We ran PBEsol+U on orthorhombic Ba5Ir2O10 (C2221, no. 20) (remark: signs depend on the cell's orientation) and found that its piezoelectric strain coefficient (d14) is 2.0 pC/N, its piezoelectric strain coefficient (d25) is 1.2 pC/N and its piezoelectric strain coefficient (d36) is 3.5 pC/N.
We ran r²SCAN+rVV10 on trigonal RbMgRuCl6 (P312, no. 149) and found that its distance to the next valence band of its spin is 0.00 eV.
When monoclinic Cu2Ga2STe3 (C2, no. 5) (applied [100]–[010] shear of +1.8%) is calculated with HSE06, the lowest optical phonon at the zone centre (negative if imaginary) is 61.23 cm⁻¹.
We ran r²SCAN+rVV10 on rhombohedral Tl4MnSc3Se8 (R-3m, no. 166) and found that its states at Fermi level with spin-orbit coupling is 0.19 per eV per atom.
We ran r²SCAN+rVV10 on 2H-tungsten diselenide (T = 600 K) and found that its lattice thermal conductivity is 19 W/(m K), its isotopically pure lattice thermal conductivity is 20 W/(m K), its lattice thermal conductivity in 100 nm grains is 11 W/(m K), its lattice thermal diffusivity is 9.6 mm²/s, its isochoric heat capacity is 1.97 MJ/(m³ K) and its heat capacity weighted anharmonic linewidth percent of frequency is 0.48.
We ran r²SCAN+rVV10 on Ta12.6Ga12.3Ti8.3O66.7 glass (remark: a learned potential made the glass) and found that its electronic dielectric constant is 4.21 and its static dielectric constant is 17.9.
When monoclinic vanadium pentafluoride (Cc, no. 9) is calculated with rVV10 (remark: without LO-TO splitting), the highest zone-center phonon frequency is 798 cm-1.
When rhombohedral Bi2MgZrO6 (R3, no. 146) is calculated with r²SCAN, the bulk modulus is 85 GPa.
When orthorhombic Sc5Re2C7 (Cmmm, no. 65) is calculated with r²SCAN, the width of the hyperbolic range of photon energy is 0.06 eV, the chroma C* is 2, the lightness L* is 71, the redness a* is 2, the yellowness b* is -1 and the least plasma energy over polarisations is 1.15 eV.
In the lab, MgTe (P63mc) shows a volume of 32.42 Å³/atom (diffraction). We ran r²SCAN on wurtzite magnesium telluride (P63mc, no. 186) and found that its volume is 33.7 Å³/atom.
When cubic HfCu4Ag (F-43m, no. 216) is calculated with r²SCAN, the interband ε2 (0.5 eV) is 34, the interband ε2 (0.75 eV) is 50, the interband ε2 (1 eV) is 40, the interband ε2 (1.25 eV) is 28, the interband ε2 (1.5 eV) is 31 and the interband ε2 (2 eV) is 19.
We ran r²SCAN on tetragonal CeCr4Al8 (I4/mmm, no. 139) and found that its electrons per atom (filled shells, Ce 5d) is 2.5, its band centre from the Fermi level (filled shells, Ce 5d) is -2.52 eV, its electrons per atom (filled shells, Ce 4f) is 1.1, its band centre from the Fermi level (filled shells, Ce 4f) is -0.27 eV, its electrons per atom (filled shells, Cr 3d) is 5.1 and its band centre from the Fermi level (filled shells, Cr 3d) is -2.43 eV.